DFT results

At the LDA level, ZnSe shows a Voigt–Reuss–Hill shear modulus of 30.94 GPa, an E_Hill of 81.25 GPa, an elastic modulus C11 of 97.87 GPa, an elastic modulus C12 of 59.71 GPa and an elastic modulus C44 of 42.78 GPa. Measurements on ZnSe (F-43m) find a shear modulus of 29.1 GPa, a Young's modulus of 70.3 GPa, a C11 of 80.96 GPa (cubic, single crystal, 298 K), a C12 of 50.2 GPa (cubic, single crystal, 298 K) and a C44 of 44 GPa (cubic, 293 K).

At the PET-OMat-S (machine-learned potential) level, Ti3Ru2Al in No. 123 shows a Voigt–Reuss–Hill shear modulus of 69.79 GPa, an E_Hill of 183.3 GPa, an elastic modulus C11 of 258.2 GPa, an elastic modulus C12 of 126.8 GPa, an elastic modulus C13 of 129.8 GPa and an elastic modulus C33 of 196.2 GPa.

According to PBEsol, Cs2PdC2 in No. 164 has a Voigt–Reuss–Hill shear modulus of 13.13 GPa, an E_Hill of 34.78 GPa, an elastic modulus C11 of 33.67 GPa, an elastic modulus C12 of 17.99 GPa and an elastic modulus C13 of 10.19 GPa.

According to PET-OMat-S (machine-learned potential), CdInAlO4 in R3m has a Voigt–Reuss–Hill shear modulus of 43.33 GPa, an E_Hill of 118.2 GPa, an elastic modulus C11 of 196.3 GPa, an elastic modulus C12 of 104.3 GPa, an elastic modulus C13 of 114.0 GPa and an elastic modulus C33 of 264.7 GPa.

According to PBEsol, α-GeTe in R3m has a Voigt–Reuss–Hill shear modulus of 33.51 GPa, an E_Hill of 80.26 GPa, an elastic modulus C11 of 106.8 GPa, an elastic modulus C12 of 18.85 GPa and an elastic modulus C13 of 25.96 GPa. Measurements on GeTe (R3m) find a shear modulus of 23.4 GPa (ultrasonic pulse-echo time of flight) and a Young's modulus of 58.5 GPa (rhombohedral, ceramic, 300 K, derived from ultrasonic sound velocities).

At the PBEsol level, cooperite (PtS) (at 6 GPa) shows a Voigt–Reuss–Hill shear modulus of 29.51 GPa, an E_Hill of 83.85 GPa, an elastic modulus C11 of 236.8 GPa, an elastic modulus C12 of 86.65 GPa and an elastic modulus C13 of 173.3 GPa.

At the MACE-MPA-0 (machine-learned potential) level, ZnInAlO4 in No. 74 shows a Voigt–Reuss–Hill shear modulus of 73.79 GPa, an E_Hill of 191.8 GPa, a highest zone-center phonon frequency of the computed cell of 621.7 1/cm, a VRH Poisson's ratio of 0.300, a polycrystalline P-wave velocity of 6.799 km/s and a polycrystalline transverse sound velocity of 3.635 km/s.

According to PET-OMAD-S (machine-learned potential), Rb2PdC2 in No. 164 has a Voigt–Reuss–Hill shear modulus of 14.29 GPa, an E_Hill of 37.63 GPa, an elastic modulus C11 of 34.98 GPa, an elastic modulus C12 of 17.74 GPa, an elastic modulus C13 of 10.49 GPa and an elastic modulus C33 of 240.4 GPa.

At the LDA level, Pb4Te3Se in Pm-3m shows a Voigt–Reuss–Hill shear modulus of 29.86 GPa, an E_Hill of 75.10 GPa, a VRH Poisson's ratio of 0.258, a polycrystalline P-wave velocity of 3.292 km/s, a polycrystalline transverse sound velocity of 1.881 km/s and a Θ_D (elastic) of 196.5 K.

According to PBE, rock-salt NaBr has a Voigt–Reuss–Hill shear modulus of 11.24 GPa, an E_Hill of 28.25 GPa, an elastic modulus C11 of 38.42 GPa, an elastic modulus C12 of 9.87 GPa and an elastic modulus C44 of 9.57 GPa. In experiments on it, the shear modulus is 12 GPa (polycrystal, 298 K), the Young's modulus is 29 GPa, the C11 is 39.7 GPa (300 K), the C12 is 10.01 GPa (300 K) and the C44 is 9.9 GPa (NaCl structure, single crystal, 298 K, adiabatic, ultrasonic).

According to PBEsol, AgTlSe2 in No. 122 has a Voigt–Reuss–Hill shear modulus of 12.83 GPa, an E_Hill of 35.44 GPa, an elastic modulus C11 of 58.64 GPa, an elastic modulus C12 of 45.33 GPa, an elastic modulus C13 of 45.10 GPa and an elastic modulus C33 of 59.76 GPa.

According to PET-MAD-S 1.6 (machine-learned potential), GaScAl2N4 in No. 166 has a Voigt–Reuss–Hill shear modulus of 172.5 GPa, an E_Hill of 417.4 GPa, an elastic modulus C11 of 513.1 GPa, an elastic modulus C12 of 131.9 GPa, an elastic modulus C13 of 76.07 GPa and an elastic modulus C33 of 564.5 GPa.